## LaPdCu2Ga2 (Cmmm, No. 65)
r²SCAN results
plasma frequency: 4.99 eV
rms Fermi velocity: 5.59 ×10⁵ m/s
resistivity times mean free path: 11.8 ×10⁻¹⁶ Ω m²
lowest plasma frequency: 4.03 eV
highest plasma frequency: 6.13 eV
resistivity times mean free path along best axis: 8.49 ×10⁻¹⁶ Ω m²

## RbLi2Mg2F7 (I4/mmm, No. 139)
r²SCAN results
electrons per atom (filled shells, Rb 4p): 6.0
band centre from the valence band top (filled shells, Rb 4p): -6.63 eV
electrons per atom (filled shells, F 2p): 5.8
band centre from the valence band top (filled shells, F 2p): -1.43 eV

## pyrochlore Sc2Si2O7 (Fd-3m, No. 227), F_O, at (0.43, 0.12, 0.12), Wyckoff 48f, defect E_form minimized over allowed chemical potentials
r²SCAN with HSE06 band edges results
remark: further charges may be stable
formation energy with Fermi level at valence band top (charge +1): -3.08 eV

## amorphous Zn0.2Sn0.2O0.6, V_O, averaged over sites, E_F = E_VBM, relative to O2 molecules
r²SCAN results
remark: the same calculation in HSE06 failed its lab check; a learned potential made the glass; only 2 of 6 sites gave a value
formation energy (charge -2): 8.02 eV

## Zr2AlSn3 (Amm2, No. 38)
r²SCAN results
interband ε2 (3 eV): 21
interband ε2 (5 eV): 14

## V2MoB2 (P4/mbm, No. 127)
r²SCAN results
shear modulus: 202 GPa
Young's modulus: 490 GPa
Poisson ratio: 0.21
density: 7.04 g/cm³
hydrostatic bulk modulus: 283 GPa
universal anisotropy index: 0.07

## Lu2O3(110) (Ia-3) on Sr2SnS4(100) (Ama2)
r²SCAN+rVV10 results
work of separation: 0.784 J/m²
shortest distance across: 2.30 Å
interface dipole: 0.826 eV

## CaIrInGa (C2/m, No. 12)
r²SCAN results
electrons per atom (filled shells, Ir 5d): 8.3
band centre from the Fermi level (filled shells, Ir 5d): -2.46 eV
electrons per atom (filled shells, In 5s): 1.2
band centre from the Fermi level (filled shells, In 5s): -5.74 eV
electrons per atom (filled shells, In 5p): 2.3
band centre from the Fermi level (filled shells, In 5p): -3.00 eV

## Ba2AuAl3 (Fmmm, No. 69)
r²SCAN results
unscreened plasma energy of free electrons: 3.69 eV
least unscreened plasma energy over polarisations: 1.86 eV
lowest plasmon: 9.29 eV
plasmonic quality −ε1/ε2 at 633 nm: 0.72
sunlight absorbed by an opaque piece: 44 %
daylight through a 10 nm film: 54 %

## amorphous Ca0.5Si0.5OxNy (N/(N+O) = 0.48)
r²SCAN results
remark: a learned potential made the glass
static dielectric constant: 11.778

## Li7MoO6 (P1)
r²SCAN+U results
effective density of valence states at 300 K: 7.2e+20 per cm³
distance to the next valence band of its spin: 1.73 eV
distance to the valence top of the other spin: 1.69 eV

## Ag8Au4Ge (Pm, No. 6)
r²SCAN results
states at the Fermi level per eV per atom of its element (Ag 4d): 0.041
states at the Fermi level per eV per atom of its element (Au 5d): 0.069
states at the Fermi level per eV per atom of its element (Ge 4s): 0.079
states at the Fermi level per eV per atom of its element (Ge 4p): 0.49

## CdSO4 (Cmcm, No. 63), (110) slab, top layer O, then S and 2 O
r²SCAN results
surface energy: 0.7 J/m2

## CoBr2 (P-3m1, No. 164)
revTPSS results
remark: it relaxed far from the starting structure
theoretical least direct gap: 1.11 eV
experimental value: CoBr2 (P-3m1): band gap 3.0 eV (film, 1 layer, scanning tunnelling spectroscopy)

## Co2As (P-62m, No. 189)
r²SCAN results
permittivity at 633 nm (ε1): 5.1
permittivity at 633 nm (ε2): 24

## MgAu6Zn8 (R-3, No. 148)
r²SCAN results
mean Bader charge (Mg): 1.61 e
mean Bader charge (Au): -0.95 e
mean Bader charge (Zn): 0.51 e

## CuBTeSe (Cc, No. 9)
r²SCAN results
formation energy: 0.0 eV/atom

## Ba3Fe2InO9 (P-3m1, No. 164)
r²SCAN+U results
formation energy: -2.2 eV/atom

## Li2Mn3CrO8 (C2/m)
r²SCAN+U shifted to the HSE06 gap results
theoretical onset above band gap: 0.60 eV
onset of direct absorption at 10 per μm: 4.22 eV
direct absorption at 589 nm: 0.00 per μm
efficiency of an ideal solar cell 0.5 μm thick by direct absorption: 7.5 %

## Ti2Ta3Mo4 (P-3m1)
r²SCAN results
mean Bader charge (Ti): 1.20 e
mean Bader charge (Ta): 0.19 e
mean Bader charge (Mo): -0.75 e

## baddeleyite-type HfO2, C_O–Cu_i complex
HSE results
remark: the host may rearrange around C_O–Cu_i(-3); a level of C_O–Cu_i may be missing
transition level above valence band (-1/-3): 5.46 eV
transition level below conduction band (-1/-3): 0.22 eV

## Cu2ZnF6 (Pnnm, No. 58)
r²SCAN+U results
mean Bader charge (Cu): 1.45 e
mean Bader charge (Zn): 1.53 e
mean Bader charge (F): -0.74 e

## Ba2PbZr3O9 (C2, No. 5), under biaxial strain of +2.4% in the (100) plane
r²SCAN results
longest distance from Zr to its first shell of neighbours: 2.247 Å
strain normal to the (100) plane: -1.575 %

## LaZnPO (P4/nmm, No. 129), V_O
r²SCAN with HSE06 band edges results
remark: further charges may be stable
transition level above valence band (+2/+1): 0.90 eV
transition level below conduction band (+2/+1): 0.53 eV